DFT results

According to r²SCAN, monoclinic RbLaCuO3 [#12] has a total magnetic moment per atom of 0.0 μB/atom. According to r²SCAN+SOC, monoclinic InAl3P2Sb2 [#8] has a cell volume per atom of 26 Å^3/atom. According to r²SCANh, triclinic MgWO4 [#2] has a calculated Eg^dir of 4.81 eV, a calculated Eg^SOC of 4.27 eV, a density ρ of 5.96 g/cm³ and an energy relative to competing phases of 34 meV per atom. When MgWO4 (P2/c) is measured, the density is 6.89 g/cm³. When MgWO4 (wolframite, monoclinic, P2/c) is measured, the band gap is 4.06 eV. At the r²SCAN+U+rVV10 level, monoclinic Na3Li3CrBr8 [#12] shows a hole effective mass at 13 degrees from the crystallographic a direction of 1.9 mₑ, a hole effective mass along the b axis of 5.1 mₑ and an effective hole mass along a direction tilted 13° from the normal to the a–b plane of 5.5 mₑ.